Computed values

InGaAs (93.75% In)/Al₀.₆₂₅Ga₀.₃₇₅As₀.₁₈₇₅Sb₀.₈₁₂₅ heterojunction, coherently strained to (110)-oriented GaSb by HSE06+SOC -> CBO (Al₀.₆₂₅Ga₀.₃₇₅As₀.₁₈₇₅Sb₀.₈₁₂₅ relative to In₀.₉₃₇₅Ga₀.₀₆₂₅As) 1.318 eV, VBO (In₀.₉₃₇₅Ga₀.₀₆₂₅As relative to Al₀.₆₂₅Ga₀.₃₇₅As₀.₁₈₇₅Sb₀.₈₁₂₅) -0.265 eV, calculated band gap E_g of In₀.₉₃₇₅Ga₀.₀₆₂₅As 0.214 eV, calculated band gap E_g of Al₀.₆₂₅Ga₀.₃₇₅As₀.₁₈₇₅Sb₀.₈₁₂₅ 1.267 eV
orthorhombic YSF (Pnma) by r²SCAN -> avg. Bader charge (Y) 2.20 e, avg. Bader charge (S) -1.37 e, avg. Bader charge (F) -0.83 e
tetragonal TiIn (P4/mmm) by optB88-vdW -> basal-plane ρλ 10.44 10⁻¹⁶ Ω m², bulk resistivity × MFP, c direction 16.18 10⁻¹⁶ Ω m²
Nb3SiSe6 (Pnma) by r2SCAN+rVV10 -> formation enthalpy -0.9 eV atom⁻¹
hexagonal LuAgSi (P6̄2m) by HSE06+SOC -> S_a (undoped, 300 K) -5 μV/K, S_a (undoped, 600 K) 2 μV/K, S_a (undoped, 900 K) 16 μV/K, Seebeck coefficient along c at zero doping and T = 300 K -24 μV/K, Seebeck coefficient along c at zero doping and T = 600 K -31 μV/K, Seebeck coefficient along c at zero doping and T = 900 K -27 μV/K
half-Heusler TiPdGe by r²SCAN -> polycrystalline shear modulus in the Voigt-Reuss-Hill approximation 55.13 GPa, VRH Young's modulus 147.2 GPa, energy relative to the Pnma phase 64.96 meV/atom, Poisson's ratio (Voigt–Reuss–Hill average) 0.335, polycrystalline P-wave velocity 5.531 km/s
Ima2 Sr2In2O5(100) on F-43m SiGe(110) by r2SCAN+rVV10 -> shortest interfacial contact distance 1.63 Å
monoclinic FeCo₄ (C2/m) by r²SCAN -> 44 component of the elastic stiffness tensor in Voigt notation 109 GPa, 55 component of the elastic stiffness tensor in Voigt notation 88.8 GPa, 66 component of the elastic stiffness tensor in Voigt notation 111 GPa, 15 component of the elastic stiffness tensor in Voigt notation -27.9 GPa, 25 component of the elastic stiffness tensor in Voigt notation 45.3 GPa, 35 component of the elastic stiffness tensor in Voigt notation -16.8 GPa
HfIrCu (Cmcm), +1.6% biaxial strain in the (010) plane by HSE06 -> calculated band gap 0.0 eV
orthorhombic Sc₂MgZr₅ (Amm2) by r²SCAN -> net magnetic moment μ 0.1 μB per atom
InGaP2 (P3m1) by r²SCAN -> wavenumber of the lowest-lying optical phonon at the Brillouin zone centre (negative if imaginary) 65.36 1/cm, orientation-averaged phonon thermal conductivity at 300 K 47.53 W/mK, lattice thermal conductivity κ_⊥ (normal to c) at 300 K 48.91 W/mK, κ_L along the c axis at 300 K 44.76 W/mK, directionally averaged lattice thermal conductivity at 300 K without isotope scattering 48.78 W/mK
tetragonal PbB₂Se₄ (100) surface (I422), film thickness 11.1 Å by HSE06 -> calculated band gap 2.2 eV
tetragonal La₂PdCu₃Al₄ (P4̄m2) by r²SCAN -> La 5d partial density of states at the Fermi level per eV per La atom 1.29, La 4f partial density of states at the Fermi level per eV per La atom 0.081, Pd 4d partial density of states at the Fermi level per eV per Pd atom 0.27, Cu 3d partial density of states at the Fermi level per eV per Cu atom 0.14, Al 3p partial density of states at the Fermi level per eV per Al atom 0.71
orthorhombic Ca₂RuIrSn₄ (Amm2) by r2SCAN+rVV10 -> electronic density of states near the Fermi level (within about 0.4 eV) 0.433 states/eV per atom
Ba2Gd5Sb3Te4 (P3m1) by r²SCAN -> incompressibility 51 GPa
orthorhombic FeSb₂ (Pnnm) by r²SCAN -> volume 21 Å³/atom [experimental value: volume = 20.32 Å³/atom (diffraction)]
tetragonal Y₂RhIr₃Si₄ (P4̄m2) by r²SCAN -> real permittivity ε′ at 633 nm 2.0, absorptive part ε_2 of the complex permittivity for 633 nm light 16
monoclinic PtN₂S₂ (C2/m) by r2SCAN and r2SCAN+rVV10 -> electronic part of the relative permittivity (ε_el) 6.68, ionic permittivity 0.51, refractive index 2.58, optical birefringence 1.244, sub-gap reflectivity R 0.195, electronic part of the polarisability (α_el) 15.5 Å³ per formula unit
monoclinic K₂RuBr₆ (C2/m) by r2SCAN+rVV10 -> electron effective mass m* 9.20 m0
Y2ScTe4 (C2/m) by r2SCAN+rVV10 -> bulk-to-shear modulus ratio 1.75, longitudinal acoustic velocity 3.77 km/s, transverse wave speed c_T 2.15 km/s, average speed of sound 2.39 km/s, Θ_D 225 K, κ_min 0.45 W/mK
monoclinic Al₂Si₂O₇ (P2₁/c), neutral aluminum vacancy (V_{Al}), 44-atom simulation cell by r²SCAN -> total magnetization of the cell 3 μ_B, largest atomic spin magnetic moment 0.663 μ_B
trigonal Ba₂OsO₆ (P3̄m1) by r²SCAN -> volume 14 Å³/atom
B2 NaCl (Pm3̄m) by r2SCAN shifted to the HSE06 gap -> direct optical absorption onset E_onset at 10 μm⁻¹ 6.53 eV, α_direct at λ = 589 nm 0.00 per μm, η_max of an ideal 0.5 μm thick solar cell (direct transitions only) 0.0 %
BaDy2CuO5 (Pnma), at 600 K by r²SCAN -> lattice thermal conductivity 2.3 W/mK, phonon thermal conductivity of the isotopically pure crystal 2.3 W/mK, lattice contribution to the thermal conductivity with 100 nm grains 1.9 W/mK, phononic thermal diffusivity 0.80 mm²/s, heat capacity at constant volume (C_v) 2.90 MJ/(m³ K), anharmonic phonon line width in % of frequency (heat-capacity-weighted average) 5.0